Simulation summary

Q: What does HISS give for ordered Mg2Sc3Hf0.5Zr0.5 [I4/mmm] (biaxial ε∥ = +2%, (001) plane)?
A: The volume is 23.8 Å³/atom.

Q: What does r2SCAN give for Cu3S4Sn [P-43m]?
A: The volume is 19.2 Å³/atom.

Q: What does r2SCAN give for AlScZr2 [Cmcm]?
A: The volume is 21.1 Å³/atom.

Task: estimate the rev-vdW-DF2 result for ordered SnSTe0.75Se0.25 [Pm].
Answer: volume 27.0 Å³/atom

Q: What does SevenNet-0 (machine-learned potential) give for ordered Al0.5Ga0.5Te [P4/mmm] (superlattice with 1/1 periodicity)?
A: The volume is 27.0 Å³/atom.

Q: What does PBEsol give for Ba5Ga [P4/mmm]?
A: The volume is 48.7 Å³/atom.

Q: What does BEEF-vdW give for Ag2AuCl6K3 [C2/m] (remark: doubtful: it relaxed to a cell whose proportions differ from the given one's by over 8%)?
A: The volume is 39.1 Å³/atom.

Task: estimate the r2SCAN result for CuNaO [I4/mmm].
Answer: volume 14.9 Å³/atom
As measured, it has a volume of 15.27 Å³/atom (diffraction).

Task: estimate the r2SCAN result for Pt2SiTb [Pnma].
Answer: volume 17.5 Å³/atom

Q: What does PBEsol give for LuCuAl4Ge2 [R-3m]?
A: The volume is 18.1 Å³/atom.

Task: estimate the PBEsol result for Fe2Rh8Zn2SnPb3 [I4/mmm] (+1.6% uniaxial strain along [001]).
Answer: volume 15.3 Å³/atom

Q: What does PET-MAD-S 1.6+D3(BJ) (machine-learned potential) give for Sr2LuAgF8 [I4/mmm]?
A: The volume is 14.8 Å³/atom.

Task: estimate the r2SCAN result for Hf2In3Zr [Cmmm].
Answer: volume 21.5 Å³/atom

Q: What does r2SCAN give for Mo2P4TaZr [Amm2]?
A: The volume is 15.8 Å³/atom.

Q: What does r2SCAN+U give for Hf2NiO6 [Pbcn]?
A: The volume is 10.6 Å³/atom.

Task: estimate the MACE-MPA-0 (machine-learned potential) result for Rh [R-3m] (at 4.5 GPa).
Answer: volume 13.9 Å³/atom
In experiments on Rh (Fm-3m) at ambient pressure, the volume is 13.75 Å³/atom (diffraction).

Q: What does GFN1-xTB (tight binding) give for HgPb3Se3Te [R3m] (at 8 gigapascals)?
A: The volume is 22.7 Å³/atom.

Q: What does PBEsol give for Al2N4SnZn [Pm]?
A: The volume is 11.9 Å³/atom.

Task: estimate the r2SCAN result for a randomly substituted solid solution of Nb0.75V2.25B2 [P4/mbm].
Answer: volume 10.6 Å³/atom

Task: estimate the r2SCAN result for ordered Mg0.5Zn1.5Zr [P4/mmm].
Answer: volume 18.0 Å³/atom

Q: What does PET-OMat-S (machine-learned potential) give for Cd2Cl2F4LiTl [I4mm] (at 1 gigapascals)?
A: The volume is 20.8 Å³/atom.

Q: What does r2SCAN give for ordered K0.5Na0.5CaIBr2 [Amm2]?
A: The volume is 33.9 Å³/atom.

Q: What does r2SCAN give for a randomly substituted solid solution of LaCu0.875Al0.125O3 [R-3c]?
A: The volume is 11.4 Å³/atom.

Task: estimate the r2SCAN result for Cu3O4Sr [Cmmm].
Answer: volume 13.3 Å³/atom

Task: estimate the N12 result for RuTeTi [F-43m].
Answer: volume 18.3 Å³/atom

Task: estimate the r2SCAN+rVV10 result for As2CdCs2Na [Ibam].
Answer: volume 32.7 Å³/atom

Q: What does vdW-DF2 give for defect chalcopyrite cadmium gallium selenide [I-4]?
A: The volume is 29.1 Å³/atom.
When CdGa2Se4 (I-4) is measured, the volume is 25.28 Å³/atom (diffraction).

Task: estimate the PET-OMat-S (machine-learned potential) result for Ca2O6ScV [P4/mmm].
Answer: volume 12.3 Å³/atom

Task: estimate the r2SCAN result for O9P3Sb [C2221].
Answer: volume 13.3 Å³/atom

Q: What does r2SCAN+rVV10 give for La2SnTe [C2/c]?
A: The volume is 34.9 Å³/atom.

Q: What does r2SCAN give for GaLa3Ru3 [Cmcm]?
A: The volume is 22.4 Å³/atom.

Task: estimate the r2SCAN result for AuBa2Ga4In3 [P-4m2].
Answer: volume 25.3 Å³/atom